Computed values

Formula  Space group  Case  Method  Remark  Result  experiment
(130) Au2Cs surface  Pmma  -  r2SCAN+rVV10  -  surface energy 0.43 J/m²  -
anti-K2NiF4-type K4OBr2  -  -  r²SCAN  -  volume 31.2 Å³ per atom  volume = 31.25 Å³/atom (diffraction)
Au3YLa  Cmcm  -  r²SCAN  -  elastic constant (C11) 92.2 GPa; elastic constant (C12) 49.3 GPa; elastic constant (C13) 71.9 GPa; elastic constant (C22) 139 GPa; elastic constant (C23) 100 GPa; elastic constant (C33) 126 GPa  -
Be4B6O12S  I-43m  -  r2SCAN + SOC  -  valence split off energy 0.056 eV; valence spin splitting 0.00 meV; conduction spin splitting 0.00 meV  -
Pt4Rh5Ni  P4/mmm  -  r²SCAN  -  interband ε2 (0.5 eV) 229; interband ε2 (0.75 eV) 100; interband ε2 (1 eV) 63; interband ε2 (1.25 eV) 45; interband ε2 (1.5 eV) 36; interband ε2 (2 eV) 24  -
CoCrLiIO6  R3  -  HSE06  doubtful: it includes the strain energy of another functional's geometry  energy of mixing from LiCo2IO6 and LiCr2IO6 in the R3 structure 12.89 meV/atom  -
copper(III) fluoride (CuF3)  -  O_F in a sheet, 1 out of 24  HSE06  -  theoretical widest gap near the Fermi level 3.405 eV; theoretical gap between filled and empty levels 3.405 eV; net spin moment of the cell 17 μB; largest spin moment on one atom 1.351 μB  -
LiSb2  Fm-3m  (110) surface  r2SCAN+rVV10  perhaps lowered by a distortion  surface energy 0.33 J/m²  -